| Compound | Symmetry | System | Method | Remark | Result | measured |
|---|---|---|---|---|---|---|
| SrCaBe4N4 | P-3m1 | - | DFT-r2SCAN | - | ΔE_f -1.06 eV per atom | - |
| ordered In₀.₅Ga₀.₅S₀.₇₅Se₀.₂₅ | Cm, #8 | +3% biaxial strain parallel to (100) | r2SCAN+D3(BJ) | - | total energy per atom referenced to zero strain 14.20 meV atom⁻¹; mean in-plane stress σ_∥ (positive = tensile) 2.924 GPa | - |
| Hf2Pt3Al | R-3m | - | MACE-MPA-0 (machine-learned potential) | - | bulk modulus K 184 GPa | - |
| Na₂GaCrO₄ | P2/m, #10 | - | r2SCAN+U | - | Ga 4s electron count per atom (filled states) 0.5; occupied Ga 4s band centre relative to the VBM -5.95 eV; Ga 4p electron count per atom (filled states) 0.7; occupied Ga 4p band centre relative to the VBM -4.17 eV; Cr 3d electron count per atom (filled states) 4.1; occupied Cr 3d band centre relative to the VBM -1.83 eV | - |
| B₂S₂O₉ | C2, #5 | - | r2SCAN+rVV10 | - | atomic volume 10.4 Å^3/atom | - |
| iron pyroborate | P1̄, #2 | - | DFT-HSE06 | - | calculated band gap 3.50 eV | band gap 3.6 eV (absorption edge from diffuse reflectance) |
| CsTl₅Br₆ | C2/m, #12 | - | r2SCAN+rVV10 | - | EFG tensor eigenvalue V_zz for Cs -1.95 ×10²¹ V/m²; asymmetry parameter of the electric field gradient at Cs 0.18; unsigned quadrupole coupling constant (QCC) of Cs 0.162 MHz; frequency of the uppermost Cs NQR line 0.035 MHz | - |
| platinum(II) sulfide | P4₂/m, #84 | S 2p XPS peak, reference: 2H-TaS2, in space group 194 | DFT-r2SCAN | - | binding energy below the valence band edge 162.48 eV; core-level ΔE_b 1.67 eV; initial-state contribution to the core-level shift 1.61 eV; final-state part of the XPS binding energy shift 0.06 eV | - |
| Sc₃Te₄ | C2/m, #12 | - | DFT-r2SCAN | - | a 15.32 Å; lattice parameter b 4.138 Å; lattice constant c 7.238 Å; volumetric mass density 5.281 g/cm³; mean distance to the closest neighbouring atom 2.915 Å; conventional-cell β 117.8 deg | - |
| Ba₂TiS₄ | Pnma, #62 | for T = 300 K | r2SCAN+rVV10 | - | κ_L 0.54 W/m·K; isotopically pure κ_ph 0.54 W/m·K; κ_lat (grain size 100 nm) 0.49 W/m·K; lattice contribution to the thermal diffusivity 0.39 mm²/s; volumetric specific heat at constant volume 1.39 MJ/(m³ K); specific-heat-weighted anharmonic phonon linewidth in percent of frequency 7.2 | - |
| SrGaTeO₆ | P3̄1c, #163 | - | DFT-r2SCAN | - | average net Bader charge per Sr atom 1.71 e; average net Bader charge per Ga atom 2.01 e; average net Bader charge per Te atom 3.45 e; average net Bader charge per O atom -1.20 e | - |
| Pd₃Pt₅Se₈ | Pmmm, #47 | - | Boltzmann equation in r2SCAN | without scattering by electrons | ratio of maximum to minimum directional lattice thermal conductivity at 300 K from the Boltzmann transport equation with the r2SCAN functional 1.53; κ_lat along the lowest-conductivity axis (T = 300 K, BTE, r²SCAN) 16.08 W/m·K; directionally averaged lattice thermal conductivity κ_L at 300 K from the r2SCAN phonon BTE 19.88 W/m·K; average lattice thermal conductivity at 300 K for a grain size of 50 nm (r2SCAN) 7.4 W/m·K | - |
| Ag₇Zn₂Al₂ | Imm2, #44 | - | DFT-r2SCAN | - | Im ε_inter at ħω = 3 eV 10; Im ε_inter at ħω = 5 eV 2.9 | - |
| Sc₃Co | P2₁2₁2₁, #19 | - | DFT-r2SCAN | - | average net Bader charge per Sc atom 1.00 e; average net Bader charge per Co atom -2.99 e | - |
| Sr₄NpN₄ | C2/m, #12 | - | r2SCAN+rVV10 | - | in-plane electron mass 0.68 m0; electron effective mass for density of states calculations 1.5 m0; effective conduction band density of states (300 K) 4.7e+19 cm⁻³; ΔE to next CB (same spin) 0.17 eV; effective mass of a hole (m*_h) 0.96 m0; hole mass m_h along the layers 0.72 m0 | - |
| Y3PtIn3Sn2 | P-62m | - | DFT-r2SCAN | - | bare Drude plasma energy 3.47 eV; smallest principal Drude plasma energy ħω_p 3.04 eV; energy of the lowest-lying plasmon 13.12 eV; total solar absorptance of an opaque surface 48 %; VLT (10 nm film) 19 %; spectral width of the hyperbolic regime 0.00 eV | - |
| (NH4)2VOF4 | Pna21 | - | r2SCAN+U+rVV10 | - | mean Bader atomic volume of nitrogen 14.2 Å3; mean Bader atomic volume of hydrogen 2.4 Å3; mean Bader atomic volume of vanadium 7.0 Å3; mean Bader atomic volume of oxygen 15.5 Å3; mean Bader atomic volume of fluorine 14.0 Å3 | - |
| TaPb₂CGe₂ | I4̄m2, #119 | - | DFT-r2SCAN | - | calculated band gap 0.00 eV | - |
| BaScCr₂O₈ | P3̄m1, #164 | - | r2SCAN+U | - | volumetric mass density 3.57 g/cm³ | - |
| Ba₂Ca₂P₂Se | I4/mmm, #139 | - | r2SCAN+rVV10 shifted to the HSE06 gap | - | calculated absorption onset relative to the band gap 0.17 eV; E_onset (direct absorption, α = 10/μm) 2.12 eV; α_dir(589 nm) 9.7 per μm; photovoltaic efficiency limit of a 0.5 μm film from direct optical transitions 26.6 % | - |
| YAsO3 | C2/c | - | r2SCAN+rVV10 | - | shear modulus G 46 GPa; Young's modulus 120 GPa | - |
| La2Ir2Al3 | C2/m | - | DFT-r2SCAN | - | Fermi-level density of states 0.50 per eV per atom | - |
| Au₂ZnAl | C2/m, #12 | - | DFT-r2SCAN | - | N(E_F) including spin-orbit coupling 0.23 per eV per atom | - |
| C15 ZrFe₂ | - | - | DFT-r2SCAN | - | isotropic modulus of rigidity 86.0 GPa; Young's modulus (isotropic average) 212 GPa; isotropic Poisson's ratio 0.234; elastic stiffness constant C12 84.3 GPa; elastic stiffness constant C13 84.3 GPa; elastic stiffness constant C44 95.9 GPa | shear modulus 73.9 GPa (polycrystal, sound velocities), Young's modulus 186 GPa (polycrystal, sound velocities), Poisson's ratio 0.26 (polycrystal, derived from the sound-velocity E and G of Okada et al.) |